Computed values

With r²SCAN, we obtain for a-Ta₃P (remark: a learned potential made the glass) a vibrational entropy at 300 K of 4.13 k_B per atom and a zero-point energy of 33.1 meV/atom.
With r²SCAN, we obtain for monoclinic C3 Mo2 Sc2 (C2/m, No. 12) an energy above hull of 48 meV/atom, a cohesive energy of 6.50 eV/atom, a states at Fermi level of 0.26 per eV per atom, an unenhanced Sommerfeld coefficient of 4.27 mJ/(mol K²) and a density of 5.77 g/cm³.
Calculations on CsCl-type VMn with r²SCAN yield an energy above hull of 0.0 meV/atom, a cohesive energy of 4.17 eV/atom, a states at Fermi level of 0.62 per eV per atom, an unenhanced Sommerfeld coefficient of 2.94 mJ/(mol K²) and a density of 6.68 g/cm³.
Calculations on orthorhombic In1 P1 Rh2 (Pmmn, No. 59) with a learned potential, harmonic, at constant volume, without any electrons' part, on a structure that the potential relaxed and DFT didn't yield a harmonic heat capacity at 298 K by a learned potential of 91.2 J/(mol K).
In experiments on Na2Al2Si3O10·2H2O (Fdd2), the heat capacity is 359.23 J/(mol K) for Na2Al2Si3O10(H2O)2 (natrolite, 298.15 K). With r²SCAN, we obtain for natrolite (Na₂Al₂Si₃O₁₀·2H₂O) an isochoric heat capacity (50 K) of 55 J/(mol K), an isochoric heat capacity (100 K) of 143 J/(mol K), an isochoric heat capacity (200 K) of 267 J/(mol K), an isochoric heat capacity (298 K) of 347 J/(mol K), an isochoric heat capacity (600 K) of 462 J/(mol K) and an isochoric heat capacity (1000 K) of 513 J/(mol K).
Calculations on rhombohedral N3 Ti2 Zr1 (R32, No. 155) with PBEsol+DMFT yield an electronic heat capacity coefficient γ of 6.198 mJ/(mol K²).
With PBEsol+DMFT, we obtain for rhombohedral Co2 Cu1 Sc4 (R3̄m, No. 166) an electronic heat capacity coefficient γ of 12.019 mJ/(mol K²).
With PBEsol+DMFT, we obtain for InNiSb (F-43m) an electronic heat capacity coefficient γ of 3.009 mJ/(mol K²).
Calculations on orthorhombic Cu3 Ni1 Pt1 (Imm2, No. 44) with PBEsol+DMFT yield an electronic heat capacity coefficient γ of 10.535 mJ/(mol K²).
Calculations on cubic Al4 Sr3 Zn4 (I4̄3m, No. 217) with r²SCAN yield an energy above hull of 64 meV/atom, a cohesive energy of 2.57 eV/atom, a states at Fermi level of 0.40 per eV per atom, an unenhanced Sommerfeld coefficient of 10.2 mJ/(mol K²) and a density of 4.13 g/cm³.
Calculations on Cu4AgBe3 (P4/mmm) with a learned potential, harmonic, at constant volume, without any electrons' part, on a structure that the potential relaxed and DFT didn't yield a harmonic heat capacity at 298 K by a learned potential of 172.8 J/(mol K).
Calculations on CoPdAgIn (Pmmm) with PBEsol+DMFT yield an electronic heat capacity coefficient γ of 125.76 mJ/(mol K²).
With r2SCAN+rVV10, we obtain for monoclinic Cs2 Ni1 P2 S6 (P2₁/c, No. 14) an isochoric heat capacity (50 K) of 88 J/(mol K), an isochoric heat capacity (100 K) of 154 J/(mol K), an isochoric heat capacity (200 K) of 213 J/(mol K), an isochoric heat capacity (298 K) of 240 J/(mol K), an isochoric heat capacity (600 K) of 264 J/(mol K) and an isochoric heat capacity (1000 K) of 271 J/(mol K).
Calculations on tetragonal Mn1 Nb1 Pd6 (P4/mmm, No. 123) with r²SCAN yield an energy above hull of 0.0 meV/atom, a cohesive energy of 4.73 eV/atom, a states at Fermi level of 0.27 per eV per atom, an unenhanced Sommerfeld coefficient of 5.04 mJ/(mol K²) and a density of 10.83 g/cm³.
Calculations on orthorhombic Ir1 O8 Ru3 (Immm, No. 71) with PBEsol+DMFT (remark: doubtful: the result may have an error that comes from the set-up or the analysis) yield an electronic heat capacity coefficient γ of 56.83 mJ/(mol K²).
With r²SCAN, we obtain for orthorhombic BaNi₂P₄ an isochoric heat capacity (50 K) of 32.2 J/(mol K), an isochoric heat capacity (100 K) of 79.8 J/(mol K), an isochoric heat capacity (200 K) of 133.7 J/(mol K), an isochoric heat capacity (298 K) of 153.3 J/(mol K), an isochoric heat capacity (600 K) of 168.7 J/(mol K) and an isochoric heat capacity (1000 K) of 172.2 J/(mol K).
Calculations on monoclinic Se3 Ti1 (P2₁/m, No. 11) with r2SCAN+rVV10, harmonic, at constant volume yield a harmonic heat capacity at 298 K by r2SCAN of 93.6 J/(mol K).
With r2SCAN+rVV10, we obtain for non-crystalline (Zn₀.₇₄Mg₀.₂₆)O (remark: a learned potential made the glass) a vibrational entropy at 300 K of 2.63 k_B per atom and a zero-point energy of 61.1 meV/atom.
With r²SCAN, we obtain for Y2NbPt9 (P4/mmm) an energy above hull of 0.0 meV/atom, a cohesive energy of 6.44 eV/atom, a states at Fermi level of 0.31 per eV per atom, an unenhanced Sommerfeld coefficient of 8.6 mJ/(mol K²), a density of 16.82 g/cm³ and a formation energy with spin-orbit coupling of -0.923 eV/atom.
Calculations on LaFeSi2 (R-3m) with PBEsol+DMFT yield an electronic heat capacity coefficient γ of 11.340 mJ/(mol K²).
With r²SCAN, we obtain for HfCoRhCu (Pmmm) an energy above hull of 86 meV/atom, a cohesive energy of 5.51 eV/atom, a states at Fermi level of 0.39 per eV per atom, an unenhanced Sommerfeld coefficient of 3.64 mJ/(mol K²), a density of 12.11 g/cm³ and a formation energy with spin-orbit coupling of -0.406 eV/atom.
With r2SCAN+rVV10, we obtain for non-crystalline Nb-Zr-Te-O (cation ratio Nb:Zr:Te = 58:18:24) (remark: a learned potential made the glass) a vibrational entropy at 300 K of 2.45 k_B per atom and a zero-point energy of 68.8 meV/atom.
With PET-MAD, harmonic, on a structure that the potential relaxed and DFT didn't, we obtain for hexagonal Cu1 H6 Ra1 Rh1 (P6₃/m, No. 176) a ratio of the lowest phonon gap's upper edge to its lower (1 if there is no gap) by a learned potential of 1.49, a zero-point energy by a learned potential of 132.3 meV per atom and a vibrational entropy at 298 K by a learned potential of 175.5 J/(mol K).
With r2SCAN+rVV10, we obtain for cubic Ba4 P4 Si1 (P4̄3n, No. 218) a vibrational entropy (50 K) of 49.5 J/(mol K), a vibrational entropy (100 K) of 129.6 J/(mol K), a vibrational entropy (200 K) of 249.3 J/(mol K), a vibrational entropy (298 K) of 330.3 J/(mol K), a vibrational entropy (600 K) of 480.6 J/(mol K) and a vibrational entropy (1000 K) of 594.0 J/(mol K).
With r²SCAN, we obtain for orthorhombic B4 Ta3 (Immm, No. 71) a vibrational entropy (50 K) of 4.9 J/(mol K), a vibrational entropy (100 K) of 28.0 J/(mol K), a vibrational entropy (200 K) of 75.6 J/(mol K), a vibrational entropy (298 K) of 119.0 J/(mol K), a vibrational entropy (600 K) of 218.4 J/(mol K) and a vibrational entropy (1000 K) of 302.4 J/(mol K).
Calculations on Cu5Zn8 with Ni on 5 of 10 Cu sites and In on 5 of 16 Zn sites with r²SCAN yield a volume change on forming from the elements of -8.84 %, a heat of formation of -0.137 eV/atom and an energy above competing phases of 0.035 eV/atom.
Calculations on BaMgAg2 (R3m) with r²SCAN yield an energy above hull of 87 meV/atom, a cohesive energy of 2.53 eV/atom, a states at Fermi level of 0.53 per eV per atom, an unenhanced Sommerfeld coefficient of 5.04 mJ/(mol K²) and a density of 5.38 g/cm³.
As measured, MoSe2 (P63/mmc) has a density of 6.9 g/cm³ (2H), a bulk modulus of 45.7 GPa (2H, high-pressure X-ray diffraction) and a heat capacity of 70.584 J/(mol K) (298.15 K). With r2SCAN+rVV10, we obtain for 2H-MoSe2 (P63/mmc) a volume at 300 K of 21.06 Å³/atom, a density at 300 K of 6.67 g/cm³, a static bulk modulus of 33 GPa, a bulk modulus at 0 K of 33 GPa, a bulk modulus at 300 K of 31 GPa and a heat capacity at constant pressure at 300 K of 68.7 J/(mol K).
Calculations on orthorhombic In2 Ni1 Yb1 (Cmcm, No. 63) with r²SCAN yield a cohesive energy of 3.34 eV/atom, a states at Fermi level of 0.86 per eV per atom, an unenhanced Sommerfeld coefficient of 8.16 mJ/(mol K²), a density of 9.24 g/cm³ and a formation energy with spin-orbit coupling of -0.486 eV/atom.
With r2SCAN, harmonic, at constant volume, we obtain for tetragonal B14 Li2 Sr1 (P4/mbm, No. 127) a harmonic heat capacity at 298 K by r2SCAN of 231 J/(mol K).
With r²SCAN, we obtain for rhombohedral Ag2 Au4 Ca1 Sn1 (R3̄m, No. 166) an energy above hull of 93 meV/atom, a cohesive energy of 3.36 eV/atom, a states at Fermi level of 0.24 per eV per atom, an unenhanced Sommerfeld coefficient of 4.56 mJ/(mol K²), a density of 12.28 g/cm³ and a formation energy with spin-orbit coupling of -0.255 eV/atom.
With r²SCAN, we obtain for Zr5Ag (P4/mmm) an energy above hull of 38 meV/atom, a cohesive energy of 5.23 eV/atom, a states at Fermi level of 1.06 per eV per atom, an unenhanced Sommerfeld coefficient of 15.00 mJ/(mol K²) and a density of 7.02 g/cm³.